Calculated properties

| crystal | space group | system | theory | volume [Å³ per atom] | experiment |
|---|---|---|---|---|---|
| trigonal CoCuNi<sub>2</sub>Sn<sub>4</sub> | P3m1 | - | PET-OMat-S (machine-learned potential) | 17.8 | - |
| ZrPtS4 | P2/m | +1% biaxial strain in the (100) plane | MACE-MPA-0+D3(BJ) (machine-learned potential) | 20.5 | - |
| orthorhombic AgInSc<sub>2</sub> | Pmmm | - | MS-B86bl | 21.5 | - |
| Ca(BF4)2 | C2/m | - | r²SCAN+rVV10 | 10.5 | Ca(BF4)2 (Pbca): volume = 12.56 Å³/atom (diffraction) |
| tetragonal Ca<sub>4</sub>CuO<sub>5</sub> | I4/m | - | DFT (PBEsol) | 12.7 | - |
| orthorhombic Pt<sub>2</sub>ScZn | Pmmn | - | r2SCAN meta-GGA | 15.8 | - |
| RbAu3Si | R3m | - | optB88-vdW | 23.8 | - |
| cubic C<sub>3</sub>Pu<sub>2</sub> | I-43d | - | r2SCAN meta-GGA | 14.2 | volume = 13.46 Å³/atom (diffraction) |
| rhombohedral Be<sub>2</sub>F<sub>8</sub>HgTl<sub>2</sub> | R-3m | - | r²SCAN+rVV10 | 13.8 | - |
| Ba8Pd3Pt2 | C2/m | - | r2SCAN meta-GGA | 41.9 | - |
| CsTlInH | Imm2 | - | r²SCAN+rVV10 | 28.2 | - |
| hexagonal CrIr<sub>6</sub>Mo | P-6m2 | - | r2SCAN meta-GGA | 14.1 | - |
| tetragonal Ge<sub>2</sub>Sn | I-4m2 | - | HSE06 hybrid DFT | 26.8 | - |
| orthorhombic GeRh<sub>3</sub>Y<sub>4</sub> | Pmm2 | - | r2SCAN meta-GGA | 21.6 | - |
| Cs3VTe4 | I-43m | - | DFT (PBEsol) | 44.8 | - |
| trigonal AsIrO<sub>6</sub>Zn | P-31c | - | r2SCAN meta-GGA | 10.5 | - |
| NaAg2LaP2 | P-3m1 | - | r2SCAN meta-GGA | 21.0 | - |
| monoclinic Mg<sub>6</sub>S<sub>5</sub>Te | Cm | - | rVV10 | 25.7 | - |
| cubic BiFe<sub>4</sub>Sb<sub>12</sub> | Im-3 | - | r2SCAN meta-GGA | 23.6 | - |
| Ba4SrPa3O12 | Im-3m | - | r2SCAN meta-GGA | 18.1 | - |
| cubic CoMgSb | F-43m | - | HSE06 hybrid DFT | 17.7 | - |
| tetragonal PdV | P4/mmm | - | PET-OMat-S (machine-learned potential) | 14.2 | - |
| cubic BIr<sub>3</sub>Y | Pm-3m | - | r2SCAN meta-GGA | 14.8 | - |
| TiSn3S6Se2 | C2 | - | r2SCAN meta-GGA | 23.8 | - |